Computed values

tetragonal KAg$_{2}$SbS$_{4}$ (space group I-42m) by r²SCAN+rVV10 -> formation energy from the elements -0.48 eV atom⁻¹
beta-Mn-type Mo$_{3}$Al$_{2}$C by r2SCAN -> ρ$_{calc}$ 7.30 g/cm³, energy relative to the most stable decomposition products 61 meV/atom, crystal binding energy relative to isolated atoms 5.48 eV atom⁻¹, total density of states (TDOS) at E$_{F}$ 0.61 per eV per atom
Cd$_{x}$Cr$_{1-x}$Se (x = 0.875) (space group P6$_{3}$mc), configurationally random alloy by r²SCAN+rVV10 -> formation energy from the elements -0.68 eV atom⁻¹
Cs5Au5HgBi4 (space group C2/m) by HSE06 -> calculated band-gap energy 1.17 eV
amorphous silicon barium lanthanum oxynitride (Ba/(Si+Ba+La) = 0.2, La/(Si+Ba+La) = 0.1, N/(N+O) = 0.16) by r²SCAN+rVV10 (remark: a learned potential made the glass) -> Cahill minimum lattice thermal conductivity at 300 K 0.91 W m⁻¹ K⁻¹, high-T Cahill-Watson-Pohl minimum thermal conductivity 1.0 W m⁻¹ K⁻¹, longitudinal wave velocity 5.22 km/s, transverse sound speed c$_{T}$ 2.84 km/s
orthorhombic ErNiGa$_{4}$ (space group Cmcm) by r2SCAN -> 4p orbital population per Ga atom (occupied states) 2.1, band center ε_4p − E$_{F}$ of occupied Ga states -3.89 eV
orthorhombic Ni$_{7}$Ge$_{4}$ (space group Imm2) by r2SCAN -> average energy of a set of vacancies 0.10 eV
orthorhombic YF$_{3}$ (101) on a monoclinic BiO$_{2}$ (111) substrate by r²SCAN+rVV10 -> ideal work of separation (W$_{sep}$) 0.89 J/m2, shortest nearest-neighbor distance across the interface 2.20 angstrom, interface dipole -0.08 eV
CsZn4P3 (space group P4/mmm), at 300 K by r2SCAN -> frequency at which the normalised accumulated lattice thermal conductivity for 100 nm crystallites reaches 50% 56 cm^-1, frequency at which the normalised accumulated lattice thermal conductivity for 100 nm crystallites reaches 90% 151 cm^-1
HfAu3Al (space group Pm-3m) by r2SCAN -> d$_{NN}$(Au–Al) 2.72 angstrom, d$_{NN}$(Hf–Au) 2.89 angstrom, shortest Au–Au bond length 2.93 angstrom
tetragonal Sc$_{3}$InAlN$_{5}$ (space group I4mm) by HSE06 (remark: without LO-TO splitting) -> highest Γ-point phonon frequency 808 cm^-1
tetragonal Na$_{2}$HgO$_{2}$ (space group I4/mmm), O-site vacancy by DD-RSH-CAM (remark: further charges may be stable) -> (+/0) thermodynamic transition level above the valence band edge 2.74 eV, (+/0) thermodynamic transition level below the conduction band edge 1.86 eV
MgZnAl (space group Cmcm) by PET-OMAD-S (machine-learned potential) -> bulk modulus B 58 GPa
rhombohedral Y$_{4}$Ga$_{3}$ (space group R-3) by r2SCAN -> Bader volume averaged over Y sites 18.2 Å3, Bader volume averaged over Ga sites 32.2 Å3
tetragonal LiBeAs (space group P4/nmm) by r²SCANh -> average volume per atom 14.4 Å^3/atom; vs expt.: volume = 14.57 Å³/atom (diffraction)
triclinic C$_{14}$H$_{10}$BrN$_{3}$O$_{3}$ (space group P1) by r²SCAN+rVV10 -> average volume per atom 10.5 Å^3/atom; vs expt.: volume = 11.27 Å³/atom (298 K, diffraction)
tetragonal Ac$_{3}$V$_{2}$N$_{6}$ (space group I4/mmm) by r2SCAN -> formation energy from the elements -1.42 eV atom⁻¹
tetragonal GdSnO (space group P4/nmm), (100) facet, a half-occupied layer of GdSnO termination above GdSnO by r2SCAN -> vacuum work function 3.33 eV
orthorhombic Ta$_{3}$Mo (space group Pmma) by r2SCAN -> average volume per atom 17.4 Å^3/atom
NaBa4B10O18BrF2 (space group P21/c) by HSE06 -> calculated min. direct gap 6.28 eV, calculated fundamental gap including spin–orbit effects 6.24 eV
rhombohedral Ra$_{2}$TeS (space group R-3m) by r²SCAN+rVV10 -> valence-band separation E$_{v1}$ − E$_{v2}$ 0.00 eV
tetragonal Cr$_{3}$Pd$_{12}$Cu (space group P4/mmm) by r2SCAN -> magnetic moment per atom 0.00 μB per atom
FeCoPt2 (space group I4/mmm) by r2SCAN -> Fe-projected spin moment magnitude from a calculation with spin-orbit coupling 3.37 Bohr magnetons, Co-projected spin moment magnitude from a calculation with spin-orbit coupling 2.12 Bohr magnetons, Pt-projected spin moment magnitude from a calculation with spin-orbit coupling 0.38 Bohr magnetons, net μ$_{spin}$ (SOC) 5.97 μB per formula unit
DyVO4 (space group I41/a) by r2SCAN -> average volume per atom 11.7 Å^3/atom; vs expt.: DyVO4 (I41/amd): volume = 13.42 Å³/atom (diffraction)
delafossite PdCoO$_{2}$ (space group R-3m), +1.5% uniaxial strain along [0001] by HSE12s -> lowest optical-branch frequency at the BZ center (negative for an imaginary mode) 174.8 cm^-1
tetragonal zircon BiVO4 (space group I41/amd), Cr substituting for V, 1 in 6 by PBEsol -> total spin moment m$_{s}$ of the cell 1 Bohr magnetons, max. atomic spin moment m$_{s}$ 0.690 Bohr magnetons
tetragonal TlIn$_{3}$Te$_{4}$ (space group I422) by r2SCAN -> magnetic moment per atom 0.00 μB per atom
hexagonal FrSnAs (space group P6$_{3}$mc) by PBEsol -> lowest optical-branch frequency at the BZ center (negative for an imaginary mode) 28.56 cm^-1
triclinic Fe$_{2}$(C$_{2}$O$_{4}$)(HPO$_{4}$)$_{2}$·2H$_{2}$O (space group P-1) by r²SCAN+U+rVV10 -> iron electric field gradient (V$_{zz}$) -1.39 ×10²¹ V/m², EFG asymmetry parameter η at the Fe site 0.82, carbon electric field gradient (V$_{zz}$) 3.73 ×10²¹ V/m², EFG asymmetry parameter η at the C site 0.35, phosphorus electric field gradient (V$_{zz}$) 1.90 ×10²¹ V/m², EFG asymmetry parameter η at the P site 0.06
LaZr2Ga2 (space group I4/mmm) by r2SCAN -> Im ε$_{inter}$ at ħω = 3 eV 12, Im ε$_{inter}$ at ħω = 5 eV 7.3
orthorhombic In$_{2}$AlN$_{3}$ (space group Cmc2$_{1}$), H interstitial, in the growth that favours it most by r²SCAN with HSE06 band edges -> defect formation energy E^f for a mid-gap Fermi level 0.66 eV
tetragonal Pd$_{9}$Pt$_{2}$Ag (space group P4/mmm) by r2SCAN -> Bader volume averaged over Pd sites 14.8 Å3, Bader volume averaged over Pt sites 16.9 Å3, Bader volume averaged over Ag sites 14.8 Å3